{"formula": "CoCu11", "sg": "C2/m", "xc": "PET-OMat-S (machine-learned potential)", "volume [Å³/atom]": 11.7}
{"formula": "Zn2Ru5Te12", "sg": "Pmn21", "xc": "r2SCAN+rVV10", "volume [Å³/atom]": 23.8}
{"formula": "Na2Ga2GeS6", "sg": "Fdd2", "observed": "volume = 23.31 Å³/atom (293 K, diffraction)", "xc": "r2SCAN+D4", "volume [Å³/atom]": 23.2}
{"formula": "Ge3AsTe4", "sg": "Imm2", "xc": "r2SCAN+rVV10", "volume [Å³/atom]": 26.1}
{"formula": "La3CSb", "sg": "Pm-3m", "xc": "r2SCAN+SOC", "volume [Å³/atom]": 27.9}
{"formula": "In2O3", "sg": "C2/m", "observed": "In2O3 (R-3c): volume = 12.61 Å³/atom (diffraction)", "xc": "r2SCAN", "volume [Å³/atom]": 13.2}
{"formula": "Sc2Cu2Zn3", "sg": "C2/m", "xc": "r2SCAN+D3(BJ)", "volume [Å³/atom]": 15.4}
{"formula": "Ag4Br3F2", "sg": "C2/c", "xc": "r2SCAN", "volume [Å³/atom]": 22.5}
{"formula": "Fe2CoPdNi4", "sg": "P4/mmm", "case": "superlattice period 1 + 1", "xc": "MS1", "volume [Å³/atom]": 11.4}
{"formula": "DyPtIn", "sg": "P-62m", "observed": "volume = 21.29 Å³/atom (diffraction)", "xc": "r2SCAN", "volume [Å³/atom]": 21.5}
{"formula": "Ba4Sr3", "sg": "P6/mmm", "xc": "r2SCAN", "volume [Å³/atom]": 65.7}
{"formula": "SiO2", "sg": "P2/c", "observed": "SiO2 (P3121): volume = 12.58 Å³/atom (diffraction)", "xc": "r2SCAN", "volume [Å³/atom]": 18.9}
{"formula": "fluorite-type PtSn2", "case": "under biaxial strain of -2.4% in the (110) plane", "observed": "unstrained PtSn2 (Fm-3m): volume = 22.25 Å³/atom (diffraction)", "xc": "optB88-vdW", "volume [Å³/atom]": 23.9}
{"formula": "DyPt2Si2", "sg": "I4/mmm", "xc": "r2SCAN", "volume [Å³/atom]": 17.0}
{"formula": "CS14", "sg": "R-3m", "observed": "volume = 25.30 Å³/atom (diffraction)", "xc": "PET-MAD-S 1.6+D3(BJ) (machine-learned potential)", "volume [Å³/atom]": 25.7}
{"formula": "Ti3Fe4Si4", "sg": "Immm", "xc": "r2SCAN", "volume [Å³/atom]": 13.3}
{"formula": "K2InLiTeSe", "sg": "I212121", "xc": "PET-MAD-S 1.6 (machine-learned potential)", "volume [Å³/atom]": 31.7}
{"formula": "Sr4MgZnAl2In4", "sg": "P1", "xc": "r2SCAN", "volume [Å³/atom]": 27.9}
{"formula": "CeCu5Sn", "sg": "Pnma", "xc": "r2SCAN", "volume [Å³/atom]": 15.8}
{"formula": "LiNbO3", "sg": "P31c", "observed": "LiNbO3 (R3c): volume = 10.62 Å³/atom (293 K, diffraction)", "xc": "HSE06", "volume [Å³/atom]": 10.5}
{"formula": "MgSiO3 post-perovskite", "sg": "Cmcm", "case": "at 1.5 GPa", "observed": "MgSiO3 (Pbca) at ambient pressure: volume = 10.39 Å³/atom (diffraction)", "xc": "rigid-ion Morse (force field)", "volume [Å³/atom]": 8.6}
{"formula": "Ca3Ge0.476Pb0.524O", "sg": "Pm-3m", "case": "substitutionally disordered alloy", "xc": "r2SCAN", "volume [Å³/atom]": 21.8}
{"formula": "Sr3Al3Ge2TaO14", "sg": "P321", "xc": "SevenNet-0+D3(BJ) (machine-learned potential)", "volume [Å³/atom]": 13.3}
{"formula": "La6Ge2PN", "sg": "P21/c", "xc": "r2SCAN+rVV10", "volume [Å³/atom]": 28.0}
{"formula": "IrPtZn5", "sg": "P4/mmm", "xc": "r2SCAN", "volume [Å³/atom]": 15.2}
{"formula": "MgBeSnPbP4", "sg": "Ama2", "xc": "r2SCAN", "volume [Å³/atom]": 22.9}
{"formula": "Mo7Co6", "sg": "R-3m", "xc": "r2SCAN+rVV10", "volume [Å³/atom]": 12.8}
{"formula": "BiCu2Te3", "sg": "Cc", "xc": "r2SCAN+rVV10", "volume [Å³/atom]": 28.9}
{"formula": "BaSn2Bi", "sg": "Cm", "xc": "r2SCAN", "volume [Å³/atom]": 33.4}
{"formula": "YZrZn6", "sg": "P-6m2", "xc": "r2SCAN", "volume [Å³/atom]": 17.0}
{"formula": "Pd2CuSn4", "sg": "R-3m", "xc": "HSEsol", "volume [Å³/atom]": 20.1}
{"formula": "Sr2CaCo3Si6", "sg": "C2/m", "xc": "PBEsol", "volume [Å³/atom]": 17.7}